DFT results

According to DFT (r2SCAN), orthorhombic La2Rh2Cu in Immm, No. 71 has a mean La Bader volume of 21.7 Å^3, a mean Rh Bader volume of 22.6 Å^3 and a mean Cu Bader volume of 17.4 Å^3. According to r2SCAN+rVV10 with HSE06 band edges, monolayer TiS3 on In(101) (remark: this method failed a lab check: a barrier's change between two contacts, against spectra) has an electron barrier height of 0.186 eV and a hole barrier height of 0.929 eV. According to r2SCAN+rVV10, monoclinic CsPbRuBr6 in C2, No. 5 has an E_hull of 74 meV per atom, a crystal binding energy relative to isolated atoms of 3.11 eV/atom, a ρ of 4.76 g/cm³ and a formation energy per atom including spin-orbit coupling of -0.917 eV/atom. At the MVS level, the (110) surface of CoPt2Ni in P4/mmm (7.5 Å film) shows a near-Fermi-level density of states (DOS, window half-width ≈ 0.2 eV) of 1.329 states/eV per atom, a spin polarization P close to the Fermi level of -80.32 % and a highest spin magnetic moment among all atomic sites of 2.295 μB. At the DFT (PBEsol) level, the point defect V(S) (q = 0) in a sheet of Hf2SnS6 (supercell size: 36 atoms) shows an ionization energy of 6.26 eV. According to hybrid DFT (HSE06), cubic zirconium tungstate in P2_13, No. 198 (with r2SCAN cell and atomic positions) has a theoretical band gap of 5.20 eV. Measurements on ZrW2O8 (P213) find a band gap of 4.0 eV. According to DFT (r2SCAN), monoclinic KNaScF5 in C2/c, No. 15 has an average volume per atom of 16.4 A^3/atom. At the r2SCAN+U level, triclinic V4Mo2O13 in P1, No. 1 shows a density-of-states mass of conduction electrons of 6.1 m_0, a conduction band effective density of states N_c at 300 K of 3.7e+20 cm^-3, an energy separation to the next conduction band of the same spin of 0.06 eV, an energy of the opposite-spin conduction band minimum above the CBM of 0.27 eV, a hole mass of 2.8 m_0 and a density of states effective mass of holes of 3.6 m_0. At the DFT (r2SCAN) level, CaMg3Ag4 in P4/mmm shows a (ρλ)_max (worst transport axis) of 11.2 ×10⁻¹⁶ Ω m². According to r2SCAN+rVV10, monoclinic Sr3Ce2ZrP6 in C2/m, No. 12 has a V_zz at the Zr nucleus of 0.62 ×10²¹ V/m², an asymmetry parameter of the electric field gradient at Zr of 0.11, a magnitude of the Zr quadrupole coupling constant of 2.63 MHz and a highest-frequency Zr NQR line of 0.787 MHz. At the DFT (r2SCAN) level, tetragonal ScHf2Co2 in P4/mbm, No. 127 shows an elastic constant C11 of 144 GPa, an elastic constant C12 of 132 GPa, an elastic constant C13 of 88.3 GPa, an elastic constant C33 of 171 GPa, an elastic constant C44 of 37.8 GPa and an elastic constant C66 of 36.0 GPa. At the hybrid DFT (HSE06) level, thiospinel CuTi2S4 in Fd-3m shows a largest sphere-integrated Ti moment magnitude of 0.47 μB. According to r2SCAN+U, rhombohedral Mg8Mn3O11 in R-3m, No. 166 has a net spin moment of 0.00 μ_B/atom. According to r2SCAN+rVV10 with dielectric-dependent hybrid r2SCAN band edges, P-4m2 AlInAs2(001) [zincblende (100)] on I-42d CdSnP2(100), fit 3 (remark: not checked against measurements) has a valence band step from the substrate to the film of 0.11 eV and a conduction band step from the substrate to the film of 0.41 eV. According to DFT (r2SCAN), trigonal CsRbLiRhBr6 in P3m1, No. 156 has a lowest q = 0 optical phonon frequency ν_opt (minus sign if imaginary) of 36.67 cm^-1, an orientationally averaged electronic relative permittivity ε_r,∞ of 3.436 and a n_avg (long-wavelength limit, mean over directions) of 1.854. At the DFT (r2SCAN) level, tetragonal Cu2GaBSe4 in I-4, No. 82 shows a theoretical minimum direct band gap of 1.29 eV. At the r2SCAN with spin–orbit coupling level, free holes in triclinic La3TaO7 in P-1, No. 2 (remark: The holes are so heavy that they may hop rather than move in bands, which the calculation assumes) shows a S at carrier concentration 1e+18 cm⁻³ and T = 900 K of 856 uV/K, a S at carrier concentration 1e+19 cm⁻³ and T = 900 K of 658 uV/K, a S at carrier concentration 1e+20 cm⁻³ and T = 900 K of 460 uV/K and a S at carrier concentration 1e+21 cm⁻³ and T = 900 K of 261 uV/K. At the DFT (r2SCAN) level, tetragonal Fe3NiPt12 in P4/mmm, No. 123 shows an average net Bader charge per Fe atom of 1.05 e, an average net Bader charge per Ni atom of 0.52 e and an average net Bader charge per Pt atom of -0.31 e. At the r2SCAN+rVV10 level, triclinic C22H14N8O14 in P-1, No. 2 shows an E_f of -0.14 eV/atom. According to r2SCAN+rVV10, triclinic C18H13Br in P-1, No. 2 has a shortest C–H bond length of 1.08 Å, a d_NN(C–C) of 1.38 Å and a shortest C–Br bond length of 1.90 Å. According to DFT (PBEsol), ScZrTi2As2 in I4mm has a lowest q = 0 optical phonon frequency ν_opt (minus sign if imaginary) of 131.0 cm^-1. At the DFT (r2SCAN) level, monoclinic LaCrO4(OH) in P2_1/c, No. 14 shows an electron Fröhlich coupling constant of 5.46, an electron-polaron binding energy E_b of 281 meV, a Fröhlich polaron coupling constant for holes of 6.99 and an effective longitudinal optical phonon frequency of 48 meV. According to r2SCAN+U shifted to the HSE06 gap, triclinic SrCo2(PO4)2 in P-1, No. 2 has a refractive index in the long-wavelength limit of 1.64, an optical dielectric constant of 2.70, a n at 589 nm of 1.66, a static electronic birefringence of 0.031, a birefringence at a wavelength of 589 nm of 0.033 and an Abbe number V_d of 56. According to DFT (r2SCAN), La3Au4Ga7 in C2/m has a (ρλ)_max (worst transport axis) of 32.2 ×10⁻¹⁶ Ω m². At the CCSD(T) embedded in RPA+ level, nitrogen diffusing interstitially in hafnium dioxide (HfO2) (monoclinic, q=+3) (remark: In earlier runs, with structures that HSE06 relaxed itself, its barrier was 1.56 eV, so r2SCAN's may not suit this or the later methods; this method missed its lab check) shows a migration barrier in the (1 0 0) plane of 1.70 eV. According to DFT (r2SCAN), monoclinic BaAgF4 in C2/c, No. 15 has an E_hull of 43 meV per atom, a crystal binding energy relative to isolated atoms of 4.12 eV/atom and a ρ of 5.45 g/cm³. At the DFT (r2SCAN) level, tetragonal Ca2Pd4ZnSi3 in P-4m2, No. 115 shows an unscreened plasma frequency of 4.95 eV, a Fermi-surface rms average of v_F of 6.04 ×10⁵ m/s, a ρλ of 12.6 ×10⁻¹⁶ Ω m², a min. plasma freq. of 4.05 eV, a largest principal plasma frequency of 5.35 eV and a ρλ product along the best axis of 10.4 ×10⁻¹⁶ Ω m². At the DFT (r2SCAN) level, rhombohedral ScMoSi62 in R3m, No. 160 shows an average volume per atom of 20.0 A^3/atom. According to DFT (r2SCAN), tetragonal Mn3Ni12Sb in P4/mmm, No. 123 has a D(E_F) with spin-orbit interaction of 0.50 per eV per atom. At the DFT (r2SCAN) level, SrZn2F7 in Cmmm shows a V_zz at the Zn nucleus of 0.68 ×10²¹ V/m², an asymmetry parameter of the electric field gradient at Zn of 0.33, a magnitude of the Zn quadrupole coupling constant of 2.01 MHz and a highest-frequency Zn NQR line of 0.589 MHz. At the DFT (LDA) level, tetragonal FeCo2Ni in I-4m2, No. 119 shows a lowest q = 0 optical phonon frequency ν_opt (minus sign if imaginary) of 215.0 cm^-1. At the DFT (r2SCAN) level, Sc6Mg5Ge in Cmmm shows a log-log slope of magnetic moment versus volume of 1.69 and a B of 56.1 GPa.